Computed values

Calculations on Li3TaSe2Te2 in Cmm2, orthorhombic (uniaxial strain ∥ [010]: +0.75%) with DD-r2SCANH yield a computed band gap of 3.79 eV.
With r2SCAN + SOC, we obtain for C7H9Br4NTi in Aea2, orthorhombic a valence spin splitting of 14 meV, a valence spin splitting coefficient α of 0.15 eV Å and a conduction spin splitting of 8 meV.
With PBEsol, we obtain for HfSiO4 in I41/amd, tetragonal (biaxially strained by +2% in the (100) plane) (remark: without LO-TO splitting) a highest zone-center phonon of 966 cm-1. In experiments on unstrained HfSiO4 (I41/amd), the highest zone-centre phonon is 1018 cm⁻¹ (Raman spectroscopy).
With r2SCAN and r2SCAN+rVV10, we obtain for MgGa2Te4 in I-4, tetragonal (remark: signs depend on the cell's orientation) an ions' part of the Pockels coefficient (r41) of -0.50 pm/V, an ions' part of the Pockels coefficient (r63) of 0.11 pm/V, an ions' part of the Pockels coefficient (r13) of 0.20 pm/V and an ions' part of the Pockels coefficient (r51) of 0.10 pm/V.
Calculations on KLiGeO3 in Cmcm, orthorhombic with r2SCAN yield an energy above hull of 38 meV/atom, a cohesive energy of 4.47 eV/atom and a density of 3.84 g/cm³.
Calculations on Ba2Sn3Sb6 in Pnma, orthorhombic with r2SCAN+rVV10 yield a mean Bader charge (Ba) of 1.28 e, a mean Bader charge (Sn) of 0.25 e and a mean Bader charge (Sb) of -0.55 e.
Calculations on monolayer ZrSe3 stacked on monolayer ZrSe2 with r2SCAN+rVV10 with HSE06 band edges (remark: this method failed a lab check: barrier for holes) yield a hole barrier from the lower sheet into the upper of -0.176 eV.
With HSE06, we obtain for GeO2 in I4/m, tetragonal a computed least direct gap of 4.97 eV and a computed band gap with spin-orbit coupling of 4.98 eV. Measurements on GeO2 (rutile, P42/mnm) find a band gap of 4.68 eV.
With r2SCAN+U+rVV10, we obtain for TlCoScCl6 in C2, monoclinic a volume of 27.4 Å³/atom.
With r2SCAN+rVV10, we obtain for P42/mnm MgF2 (100) on top of Fd-3m La2Hf2O7 (110) a work of separation of 0.63 J/m², a shortest distance across of 1.91 Å and an interface dipole of 0.86 eV.
With r2SCAN, we obtain for Ti3BiN in Cmcm a quadrupole coupling size (N) of 0.641 MHz and a highest NQR line (N) of 0.496 MHz.
With r2SCAN + SOC, we obtain for Fr3PdF5 in P4/mbm, tetragonal a r2SCAN gap with the coupling of 2.65 eV.
With r2SCAN, we obtain for SrMgAg4Al2 in R-3m, rhombohedral a colour CIELAB (L*) of 85, a colour CIELAB (a*) of 9, a colour CIELAB (b*) of 12 and a colour CIELAB (C*) of 15.
Calculations on ZnBeO2 (110) in I-42d, tetragonal (outermost layer O, subsurface ZnBe) with r2SCAN yield a surface energy of 1.32 J/m2.
With r2SCAN, we obtain for LaMgNiSn2 in P4/nmm a nearest neighbours (Ni–Sn) of 2.52 Å, a nearest neighbours (Mg–Sn) of 2.93 Å and a nearest neighbours (La–Sn) of 3.39 Å.
With r2SCAN+rVV10, we obtain for Ti2ZrSe5Te in P3m1, trigonal ((0001) biaxial strain, ε∥ = +3%, ε⊥ = 0) a mean distance to the nearest neighbour of 2.650 Å, a shortest distance from Se to its first shell of neighbours of 2.559 Å and a longest distance from Se to its first shell of neighbours of 2.696 Å.
Calculations on the V_Hf defect in perovskite SrHfS3 (Δμ at the growth limit of lowest defect ΔHf) with r2SCAN with HSE06 band edges yield a formation energy with Fermi level at valence band top (charge +4) of -0.33 eV, a formation energy with Fermi level at valence band top (charge +3) of 0.41 eV, a formation energy with Fermi level at valence band top (charge +2) of 0.67 eV, a formation energy with Fermi level at valence band top (charge +1) of 1.75 eV, a formation energy with Fermi level at valence band top (charge 0) of 2.15 eV and a formation energy with Fermi level at valence band top (charge -1) of 3.94 eV.
Calculations on Hf2ZrNiPd3As4 in Pm, monoclinic with r2SCAN + SOC (remark: The undoped crystal's own electrons and holes change the coefficient by 10 μV/K or more up to 10²⁰ per cm³ at 300 K, up to 10²¹ at 600 K and up to 10²¹ at 900 K, and the second set's often at heavier doping and lower temperature too. Those values, of which some even have their sign reversed, hang on the overlap, and on giving electrons and holes the same relaxation time. r2SCAN can close a real gap. HSE06 gives these bands no gap) yield a undoped conductivity over relaxation time (best conducting, 300 K) of 26 ×10¹⁸ per Ω m s, a undoped conductivity over relaxation time (best conducting, 600 K) of 29 ×10¹⁸ per Ω m s, a undoped conductivity over relaxation time (best conducting, 900 K) of 33 ×10¹⁸ per Ω m s, a undoped conductivity over relaxation time (second, 300 K) of 20 ×10¹⁸ per Ω m s, a undoped conductivity over relaxation time (second, 600 K) of 23 ×10¹⁸ per Ω m s and a undoped conductivity over relaxation time (second, 900 K) of 25 ×10¹⁸ per Ω m s.
With PBEsol+DMFT, we obtain for a film with its surfaces parallel to the (010) planes of TaIr2 (about 12 Å thick, with cobalt in place of the outermost iridium) a largest lasting moment of a d shell in the paramagnet of 0.495 μB, a largest instantaneous moment of a d shell of 1.514 μB and a mass enhancement of the quasiparticles of 1.386.
Calculations on Zr2Se3S3 in Pm, monoclinic with r2SCAN+rVV10 and r2SCAN (remark: signs depend on the cell's orientation) yield a piezoelectric stress coefficient (e11) of 0.18 C/m², a piezoelectric stress coefficient (e12) of 0.03 C/m², a piezoelectric stress coefficient (e13) of 0.00 C/m², a piezoelectric stress coefficient (e15) of 0.01 C/m², a piezoelectric stress coefficient (e24) of 0.04 C/m² and a piezoelectric stress coefficient (e26) of 0.00 C/m².
Calculations on Mn2Pt9As in P4/mmm, tetragonal with r2SCAN yield a sizes of spin moments (with spin-orbit coupling, Mn) of 4.11 μB and a net spin moment (with spin-orbit coupling) of 9.89 μB per formula unit.
Calculations on a freestanding sheet of Po2Bi2S (bilayer, 180° twist, Po on top of Po) with PET-MAD-S 1.6+D3(BJ) (machine-learned potential) yield a binding energy of the two layers of 0.201 J/m².
With HSEsol, we obtain for rock-salt RbBr in Fm-3m a computed least direct gap of 5.40 eV. As measured, it has a band gap of 7.4 eV (rocksalt).
Calculations on InVO3 in Pnma, orthorhombic with HSE06 yield a mean altermagnetic splitting in HSE06 of 0.009 eV.
Calculations on amorphous tantalum niobium hafnium oxide (Ta0.58Nb0.28Hf0.14O2.43) with r2SCAN+rVV10 (remark: a learned potential made the glass; this method failed its lab check; its conductivities tend to be low) yield a Allen-Feldman thermal conductivity (600 K) of 0.798 W/(m K).
Calculations on the (001) surface of IrPdSi2 in P21/m (12.1 Å film) with optB88-vdW (remark: doubtful: it includes the strain energy of another functional's geometry) yield a surface energy of 2.10 J/m2.
Calculations on Cr2Ni6Ru in C2/m, monoclinic with r2SCAN yield an electrons per atom (filled shells, Cr 3d) of 5.0, a band centre from the Fermi level (filled shells, Cr 3d) of -2.36 eV, an electrons per atom (filled shells, Ni 3d) of 8.8, a band centre from the Fermi level (filled shells, Ni 3d) of -2.11 eV, an electrons per atom (filled shells, Ru 4d) of 7.3 and a band centre from the Fermi level (filled shells, Ru 4d) of -3.36 eV.
Calculations on Ti9In2Ga in P4/mmm, tetragonal with r2SCAN yield a bulk modulus of 101 GPa.
Calculations on SnSi7C3Ge5 in R3m, rhombohedral with LDA yield a density of states within about 0.4 eV of the Fermi level of 0.107 states/eV per atom.
With r2SCAN, we obtain for NiTa4S8 in P63/mmc, hexagonal a resistivity times mean free path along worst axis of 151 ×10⁻¹⁶ Ω m² and a spin polarisation of current of 19 %.
Calculations on CdZnS2 in Cm, monoclinic with PBEsol yield a formation energy of -0.73 eV/atom.
Calculations on In3Ga3NP4As in P1, triclinic (biaxially strained by -0.75% in the (010) plane) with PBEsol yield an energy relative to the unstrained cell of 1.109 meV/atom and a mean in-plane stress, positive in tension of -1.125 GPa.